Task: estimate the DFT-HSE06 result for TlIn2GaO5 [#194].
Answer: calculated band gap E_g 2.0 eV

Task: estimate the DFT-HSE06 result for Zr5Al3C [#193].
Answer: calculated band gap E_g 0.0 eV

Task: estimate the DFT-HSE06 result for YMnBr [P-3m1].
Answer: calculated band gap E_g 0.0 eV

Task: estimate the DFT-HSE06 result for Sm2GaSbO7 [#74] (remark: 4f levels left out).
Answer: calculated band gap E_g 4.2 eV

Q: What does DFT-r2SCAN give for Ti2CN [#12] (uniaxially strained by +3% along [100])?
A: The calculated band gap E_g is 0.0 eV.

Task: estimate the MN12-SX result for LiZrRuSb [#216].
Answer: calculated band gap E_g 2.0 eV

Task: estimate the r2SCAN+U result for Li4Co3V(PO4)4 [#6].
Answer: calculated band gap E_g 1.4 eV

Q: What does DFT-HSE06 give for Zn2PdO4 [#91]?
A: The calculated band gap E_g is 3.0 eV.

Task: estimate the GW (G₀W₀@r2SCAN) result for stannite-type Cu2CdGeTe4.
Answer: calculated band gap E_g 0.4 eV

Task: estimate the DFT-HSE06 result for SrCoGe [#62].
Answer: calculated band gap E_g 0.0 eV

Q: What does DFT-HSE06 give for Tl2HoErSe4 [P2/m] (remark: 4f levels left out)?
A: The calculated band gap E_g is 1.6 eV.

Q: What does DFT-HSE06 give for Sr2PdPt3Sb4 [P-4m2]?
A: The calculated band gap E_g is 0.0 eV.

Q: What does GW (G₀W₀@r2SCAN) give for GeSiO4 [#109]?
A: The calculated band gap E_g is 6.1 eV.

Task: estimate the r2SCAN+rVV10 result for Ba6Ag2AuI3 [#12].
Answer: calculated band gap E_g 0.0 eV

Task: estimate the PBEsol+DMFT result for VAu4 [I4/m] (remark: not the ground state).
Answer: calculated band gap E_g 0.0 eV

Q: What does DFT-HSE06 give for a Mg3La4Ge(110) slab [#123] (11.1 Å thick film)?
A: The calculated band gap E_g is 0.0 eV.

Task: estimate the DFT-HSE06 result for NbSnPtTe6 [#146] (+1% biaxial strain parallel to (0001)).
Answer: calculated band gap E_g 0.0 eV

Q: What does DFT-HSE06 give for strontium thioaluminate [#97]?
A: The calculated band gap E_g is 5.0 eV.

Q: What does DFT-HSE06 give for K2Hf3OF12 [#166]?
A: The calculated band gap E_g is 8.5 eV.

Task: estimate the DFT-r2SCAN result for BaPtSn [P213].
Answer: calculated band gap E_g 0.0 eV

Task: estimate the DFT-HSE06 result for Na2BePH [P21/m].
Answer: calculated band gap E_g 2.5 eV

Q: What does r2SCAN+U+rVV10 give for CdMn3Br8 [#166]?
A: The calculated band gap E_g is 3.1 eV.

Q: What does DFT-r2SCAN give for MgH2F6 [#15]?
A: The calculated band gap E_g is 4.5 eV.

Q: What does DFT-HSE06 give for LaScAg2Cd2As4 [#156] (in the LaScAg2Cd2P4 lattice)?
A: The calculated band gap E_g is 0.8 eV.

Q: What does MGGAC give for vacancy-ordered double perovskite Cs2TeBr6 [Fm-3m] (-0.75% uniaxial strain along [001])?
A: The calculated band gap E_g is 2.7 eV.
Experimentally, unstrained Cs2TeBr6 (Fm-3m) has an optical gap of 1.9 eV (powder, absorption edge).

Q: What does DFT-HSE06 give for Cs2BaCo2O6 [#12]?
A: The calculated band gap E_g is 2.4 eV.

Task: estimate the DFT-r2SCAN result for In2P2S2Te5Se [#1] (uniaxially strained by +1% along [010]).
Answer: calculated band gap E_g 1.0 eV

Task: estimate the DFT-r2SCAN result for BaZn2Si2 [I4/mmm].
Answer: calculated band gap E_g 0.0 eV

Q: What does r2SCAN+SOC give for MoRuSi [Pnma]?
A: The calculated band gap E_g is 0.0 eV.

Q: What does DFT (LDA) give for LaZnGe3 [#119]?
A: The calculated band gap E_g is 0.0 eV.

Q: What does GW (G₀W₀@r2SCAN) give for magnesium tetraboride [#62]?
A: The calculated band gap E_g is 0.8 eV.

Q: What does PBEsol+DMFT give for Ni2Ag3Cu2 [C2/m]?
A: The calculated band gap E_g is 0.0 eV.